DFT results

Calculations on Hf<sub>2</sub>Ta<sub>2</sub>O<sub>9</sub> (space group P2/m) with r²SCAN, harmonic yield a minimum optical phonon frequency at q = 0 (r2SCAN, imaginary given as negative) of 30 cm-1, a max. phonon frequency at q = 0 (r2SCAN, without NAC) of 931 cm-1, a softest cell-doubling zone-boundary phonon in r2SCAN (imaginary frequencies given as negative) of 21 cm-1, a frequency of the leading phonon instability in r²SCAN (negative, 0 if no mode is unstable) of 0 cm-1, a ⟨ω<sub>ph</sub>⟩ (r2SCAN) of 364 cm-1 and an upper-to-lower edge frequency ratio of the lowest phonon band gap (r2SCAN, 1 if no gap) of 1.

Calculations on Tl<sub>4</sub>HgBr<sub>6</sub> (space group P4/mnc) with r²SCAN+rVV10 shifted to the HSE06 gap yield a n(E ⊥ c) at 589 nm of 2.38 and a n<sub>c</sub>(589 nm) of 2.47.

With SevenNet-l3i5 (machine-learned potential), we obtain for BaRu2Sn2 (space group I4/mmm) a shear modulus (VRH average) of 17.20 GPa, a Young's modulus E in the Hill approximation of 48.14 GPa, a C11 of 117.9 GPa, a C12 of 76.70 GPa, a C13 of 61.53 GPa and a C33 of 93.97 GPa.

With r²SCAN+rVV10, we obtain for a 2D sheet of CdI2-type SiS<sub>2</sub> (space group P-3m1) (3L) a hole effective mass (harmonic mean over directions) of 0.339 m0.

With DFT-r2SCAN, we obtain for Ba<sub>2</sub>GaSi (space group P2<sub>1</sub>/m) a magnetisation μ<sub>0M</sub> of 0.054 T and an electron spin polarisation at ε<sub>F</sub> of -38 %.

Calculations on Pd<sub>Co</sub> in A15 V<sub>3</sub>Co (substituted fraction x = 1/8) with WC (remark: doubtful: the average over energy may be far from the value at the Fermi level itself, and can even change the other way) yield an electronic density of states near the Fermi level (within about 0.4 eV) of 1.113 states/eV per atom.

With DFT-r2SCAN, we obtain for Th<sub>2</sub>Zn (space group I4/mcm) an average volume per atom of 26.9 Å³ per atom. Experimentally, it has a volume of 27.15 Å³/atom (diffraction).

Calculations on Pb5ZnGa6S15 (space group Ama2) with DFT-r2SCAN yield a convex hull distance ΔE<sub>hull</sub> of 11 meV per atom, a cohesive energy of the solid of 3.64 eV per atom, a density ρ of 5.20 g cm⁻³ and an E<sub>form</sub> (SOC) of -0.749 eV per atom. In experiments on it, the density is 5.36 g/cm³ (orthorhombic, calculated from X-ray cell).

Calculations on Os on Mg's site in LiMg4Os2H13 (space group P63/mmc) (site 4e at 0 0 0.15) with r²SCAN with HSE06 band edges (remark: further charges may be stable) yield a number of unpaired electrons in the +4 charge state of 0.00, a number of unpaired electrons in the +3 charge state of 1, a number of unpaired electrons in the +2 charge state of 0.00, a number of unpaired electrons in the +1 charge state of 1, a number of unpaired electrons in the 0 charge state of 0.00 and a number of unpaired electrons in the -2 charge state of 0.00.

With PBEsol+DMFT at 600 K with a fixed double counting, paramagnetic, we obtain for Lu<sub>3</sub>Co<sub>4</sub>Tl<sub>3</sub> (space group Cmmm) (double counting: fixed, kelvin: 600) a DMFT bandgap E<sub>g</sub> in the PM phase of 0.0 eV, a ratio of the DMFT effective mass to the band mass of 2.30, a coefficient of the T-linear electronic heat capacity per formula unit in DMFT of 106.4 mJ/(mol K²), a largest persistent on-site moment along one axis in the paramagnetic DMFT solution of 0.94 Bohr magnetons and a largest instantaneous local magnetic moment along one axis from DMFT of 1.63 Bohr magnetons.

Calculations on LiPtGa<sub>2</sub> (space group Fm-3m) with DFT-PBEsol yield an electronic density of states near the Fermi level (within about 0.2 eV) of 0.226 states/eV per atom, an average band velocity magnitude at E<sub>F</sub> of 10.74 10⁵ m/s, a shear modulus (VRH average) of 37.09 GPa, a Young's modulus E in the Hill approximation of 100.8 GPa, a C11 of 136.3 GPa and a C12 of 110.0 GPa.

With DFT (LDA), we obtain for CuHg<sub>2</sub>InSe<sub>4</sub> (space group I-4) a C44 of 27.83 GPa, an isotropic Poisson ratio (VRH) of 0.360, a longitudinal acoustic velocity (polycrystalline average) of 3.489 km/s, a transverse elastic wave velocity in the polycrystal of 1.630 km/s and a Debye temperature from elastic constants of 184.9 K.

With DFT-r2SCAN, we obtain for CePuAl4 (space group F-43m) a Ce 5d partial density of states at the Fermi level per eV per Ce atom of 0.74, a Ce 4f partial density of states at the Fermi level per eV per Ce atom of 0.81, a Pu 6d partial density of states at the Fermi level per eV per Pu atom of 0.72, a Pu 5f partial density of states at the Fermi level per eV per Pu atom of 0.73 and an Al 3p partial density of states at the Fermi level per eV per Al atom of 0.23.

Calculations on ordered AlAs<sub>0.2</sub>Sb<sub>0.8</sub> (space group I-4) with GW (G0W0@HSE06) yield a calculated minimum vertical band gap of 2.336 eV.

Calculations on Sr<sub>2</sub>OPo (space group P4/nmm) with DFT-r2SCAN yield a C13 of 14.32 GPa, a C33 of 82.25 GPa, a C44 of 15.67 GPa and an isotropic Poisson ratio (VRH) of 0.293.

With DFT-PBEsol, we obtain for SrZrV<sub>2</sub>O<sub>8</sub> (space group P-3m1) an electron effective mass m* of 1.10 m0.